C12, by material and method

### cubic Cs2AgBiCl6
| source | value | notes |
|---|---|---|
| PBE | 17.9 GPa | calculated |
| PBE0 | 17.9 GPa | calculated |
| HSE06 | 18 GPa | calculated |
| PBEsol | 20.84 GPa | calculated |
| LDA | 24.4 GPa | calculated |
| lab | 21.2 GPa | single crystal, 293 K, Brillouin light scattering |

### rock-salt ZrN
| source | value | notes |
|---|---|---|
| r2SCAN | 116.2 GPa | calculated |
| PBEsol | 110.4 GPa | calculated |
| MACE-MPA-0 (machine-learned potential) | 133.6 GPa | calculated |
| LDA | 114.5 GPa | calculated |
| PBE0 | 121 GPa | calculated |
| lab | 88 GPa | rock salt |

### fcc Sr
| source | value | notes |
|---|---|---|
| HSE06 | 9.5 GPa | calculated |
| r2SCAN | 10.5 GPa | calculated |
| LDA | 12.65 GPa | calculated |
| PBE | 10.32 GPa | calculated |
| PBEsol | 10.96 GPa | calculated |
| lab | 12.04 GPa | from measured phonon spectra |
| lab | 9.9 GPa | single crystal, 298 K |

### Ni2MnGa (Fm-3m)
| source | value | notes |
|---|---|---|
| MACE-MPA-0 (machine-learned potential) | 155.1 GPa | calculated |
| r2SCAN | 185.1 GPa | calculated |
| PET-OMat-S (machine-learned potential) | 165.4 GPa | calculated |
| PBEsol | 179.3 GPa | calculated |
| CHGNet 0.3.0 (machine-learned potential) | 135.1 GPa | calculated |
| lab | 92 GPa | L2_1 austenite, single crystal, 300 K, near-stoichiometric, ultrasound |
| lab | 143 GPa | ultrasonic velocities at room temperature |

### B1 BaO
| source | value | notes |
|---|---|---|
| HSE06 | 50.18 GPa | calculated |
| optPBE-vdW | 44.59 GPa | calculated |
| HSE06+D3 | 50.6 GPa | calculated |
| PBE | 46.04 GPa | calculated |
| PBE+SOC | 43.1 GPa | calculated |
| lab | 48.1 GPa | single crystal, 293 K, ultrasonic |
| lab | 50 GPa | experimental value quoted from Madelung's handbook |
| lab | 49 GPa | - |

### hexagonal NbSi2
| source | value | notes |
|---|---|---|
| r2SCAN | 68.6 GPa | calculated |
| PBEsol | 78.91 GPa | calculated |
| PBE | 69.39 GPa | calculated |
| MACE-MPA-0 (machine-learned potential) | 104.8 GPa | calculated |
| PET-MAD-S 1.6 (machine-learned potential) | 45.63 GPa | calculated |
| lab | 75.9 GPa | single crystal, resonant ultrasound spectroscopy |

### wurtzite InN
| source | value | notes |
|---|---|---|
| PBE0 | 112 GPa | calculated |
| PBEsol | 107.1 GPa | calculated |
| HSE06 | 111 GPa | calculated |
| r2SCAN | 109.9 GPa | calculated |
| PBE | 92.6 GPa | calculated |
| lab | 104 GPa | wurtzite, 300 K |

### hercynite (FeAl2O4)
| source | value | notes |
|---|---|---|
| PBE0 | 174 GPa | calculated |
| PBEsol | 166 GPa | calculated |
| LDA | 172 GPa | calculated |
| r2SCAN | 174 GPa | calculated |
| HSE06 | 173 GPa | calculated |
| lab | 182.5 GPa | hercynite, spinel, single crystal, 298 K |

### C15 HfV2
| source | value | notes |
|---|---|---|
| HSE06+D3 | 76.1 GPa | calculated |
| PBE0 | 52.5 GPa | calculated |
| PBEsol | 152 GPa | calculated |
| LDA | 159 GPa | calculated |
| r2SCAN | 81.6 GPa | calculated |
| lab | 102 GPa | Laves C15, 200 K |

### A15 Nb3Sn
| source | value | notes |
|---|---|---|
| PBEsol | 151 GPa | calculated |
| PBE | 139 GPa | calculated |
| LDA | 159 GPa | calculated |
| optB88-vdW | 140 GPa | calculated |
| PBE0 | 175 GPa | calculated |
| lab | 112.4 GPa | single crystal, 300 K, ultrasonic velocity |

### Bi12GeO20 (I23)
| source | value | notes |
|---|---|---|
| PBE | 23.3 GPa | calculated |
| LDA | 33.9 GPa | calculated |
| r²SCANh | 29.9 GPa | calculated |
| HSE06 | 26.1 GPa | calculated |
| PBE0 | 26.6 GPa | calculated |
| lab | 30.5 GPa | single crystal, constant electric field |
| lab | 29.42 GPa | single crystal, 300 K |

### KLiSO4 (P63)
| source | value | notes |
|---|---|---|
| r2SCAN | 28.9 GPa | calculated |
| lab | 29.2 GPa | 295 K, ultrasonic pulse echo |